Calculations on YScRuIn [P4mm, #99] with r²SCAN yield a calculated band gap Eg of 0.00 eV. With HSE, we obtain for MgZnMo2N4 [R3m, #160] a calculated band gap Eg of 0.55 eV. With BEEF-vdW, we obtain for CaScPt2Zn [I-4m2, #119] a calculated band gap Eg of 0.00 eV. With rMS-RPBEl, we obtain for LuAlC [Cmcm] a calculated band gap Eg of 0.00 eV. Calculations on ZnSnN2 [P-4m2, #115] with DD-RSH-CAM with spin-orbit coupling yield a calculated band gap Eg of 1.15 eV. Calculations on La2ScAlS6 [P21/c] with HSE yield a calculated band gap Eg of 2.80 eV. With HSE, we obtain for SnCdSeTe [P63mc] a calculated band gap Eg of 0.79 eV. As measured, MgTa2O6 (P42/mnm) has a band gap of 4.28 eV (absorption edge in optical transmission). With PBE0, we obtain for trirutile-type MgTa2O6 a calculated band gap Eg of 5.22 eV.